With PBEsol+DMFT at 600 K, paramagnetic, we obtain for Ti3N2 [R-3c] a mass enhancement by DMFT of 1.17, an electronic heat capacity coefficient γ by DMFT, per formula unit of 5.6 mJ/(mol K²), an instantaneous local moment by DMFT of 1.52 μB, a lasting local moment by DMFT of 0.09 μB and a paramagnet's gap by DMFT of 0.0 eV.
Calculations on AuAgBa4O6 [Cmcm] (at T = 300 K) with r2SCAN meta-GGA yield a median free path (heat carriers) of 35 nm, a median speed (heat carriers) of 2.1 km/s and a median lifetime (heat carriers) of 12 ps.
With DFT (PBEsol), we obtain for TaAlCaSrO6 [F-43m] a mean electron mass of 0.75 m_e.
With r2SCAN meta-GGA, we obtain for CrBaS2 [P4/nmm] a shear modulus of 26.7 GPa, a Young's modulus of 69.2 GPa, a Poisson ratio of 0.29, a density of 4.32 g/cm³, a hydrostatic bulk modulus of 55.3 GPa and a universal anisotropy index of 1.3.
Calculations on Ga2V2Nb [P4/mbm] with r2SCAN meta-GGA yield a states at the Fermi level per eV per atom of its element (Nb 4d) of 0.51, a states at the Fermi level per eV per atom of its element (V 3d) of 0.71, a states at the Fermi level per eV per atom of its element (Ga 4s) of 0.006 and a states at the Fermi level per eV per atom of its element (Ga 4p) of 0.070.
With r2SCAN meta-GGA, we obtain for IrLaGeN [P4/nmm] a field gradient Vzz (La) of -16.9 ×10²¹ V/m², a field gradient's asymmetry (La) of 0.00, a quadrupole coupling size (La) of 84.2 MHz, a highest NQR line (La) of 18.0 MHz and a field gradient's asymmetry (Ge) of 0.00.
With MS1, we obtain for the point defect Y_Ta (site 2 of 2) in TaSe3 [P21/m] (1 of 8 replaced) (remark: doubtful: it includes the strain energy of another functional's geometry) a substitution energy of -1.3 eV.
Calculations on γ-Ni2SiO4 with r2SCAN+U yield a bulk over shear modulus of 2.04, a longitudinal sound speed of 8.35 km/s, a transverse sound speed of 4.54 km/s, a mean sound speed of 5.07 km/s, a Debye temperature of 717 K and a minimum lattice thermal conductivity of 2.2 W/(m K). When it is measured, the longitudinal speed of sound is 8.486 km/s (spinel, single crystal, 298 K, Hill average of single-crystal constants, Brillouin scattering), the transverse speed of sound is 4.5 km/s (spinel, polycrystal, sample density 5.12 g/cm3), the mean speed of sound is 4.997 km/s (measured elastic constants) and the Debye temperature is 708 K (single crystal, from elastic constants, mean sound speed from measured single-crystal elastic constants).